First-principles data

[HSE] TaRb3O4 (space group P-1, triclinic): theoretical band gap = 5.26 eV
[HSE06@PBE] vacancy-ordered double perovskite PtCs2Br6: theoretical band gap = 2.37 eV [experiment: optical gap 1.88 eV (powder)]
[HSE] TmO2H2Cl (space group P21/m, monoclinic) (remark: 4f levels left out): theoretical band gap = 6.25 eV
[AM05] Ir3Si (space group Pm-3m, cubic), on the lattice of Ni3Si: theoretical band gap = 0.00 eV